Calculated properties

Task: estimate the LDA result for NiAl₂ in Fm3̄m, No. 225 (at the lattice parameters of RhAl₂) (remark: without LO-TO splitting).
Answer: highest optical phonon frequency at Γ 266 cm⁻¹

Task: estimate the r2SCAN+rVV10 result for TlOCN in Ima2 (remark: without LO-TO splitting).
Answer: highest optical phonon frequency at Γ 2164 cm⁻¹

Task: estimate the r²SCAN result for Rb₂LiGaF₆ in P4/mmm, No. 123 (remark: without LO-TO splitting).
Answer: highest optical phonon frequency at Γ 520 cm⁻¹

Task: estimate the PBEsol result for AlB2-type hafnium diboride (pressure: 5 GPa) (remark: without LO-TO splitting).
Answer: highest optical phonon frequency at Γ 839 cm⁻¹

Task: estimate the r²SCAN result for LiLuO₂ in Pnma, No. 62 (remark: without LO-TO splitting).
Answer: highest optical phonon frequency at Γ 681 cm⁻¹

Q: What does r²SCAN give for gallium-I (pressure: 20 GPa) (remark: without LO-TO splitting)?
A: The highest optical phonon frequency at Γ is 321 cm⁻¹.
As measured, Ga (Cmce) at ambient pressure has a highest zone-centre phonon of 246 cm⁻¹ (Raman scattering).

Task: estimate the PBEsol result for geikielite (MgTiO3) in R-3 (remark: without LO-TO splitting).
Answer: highest optical phonon frequency at Γ 702 cm⁻¹
In the lab, it shows a highest zone-centre phonon of 714 cm⁻¹ (powder, 293 K, Raman spectroscopy).

Q: What does PBEsol give for TiHfCN in P4/mmm (remark: without LO-TO splitting)?
A: The highest optical phonon frequency at Γ is 649 cm⁻¹.

Task: estimate the PBEsol result for HfNi2Si2 in I4/mmm (remark: without LO-TO splitting).
Answer: highest optical phonon frequency at Γ 520 cm⁻¹

Q: What does PET-OMAD-S (machine-learned potential) give for Ca₂Bi in I4/mmm, No. 139 (remark: without LO-TO splitting)?
A: The highest optical phonon frequency at Γ is 216 cm⁻¹.

Q: What does AM05 give for half-Heusler titanium cobalt antimonide (pressure: 4 GPa) (remark: doubtful: the differences between the cells may be largely numerical noise or rounding; without LO-TO splitting)?
A: The highest optical phonon frequency at Γ is 276 cm⁻¹.
Experiment gives TiCoSb (half-Heusler, F-43m) at ambient pressure a highest zone-centre phonon of 264 cm⁻¹ (300 K, Raman spectroscopy).

Task: estimate the PET-OMAD-S (machine-learned potential) result for hexagonal close-packed rhenium (pressure: 8 GPa) (remark: without LO-TO splitting).
Answer: highest optical phonon frequency at Γ 162 cm⁻¹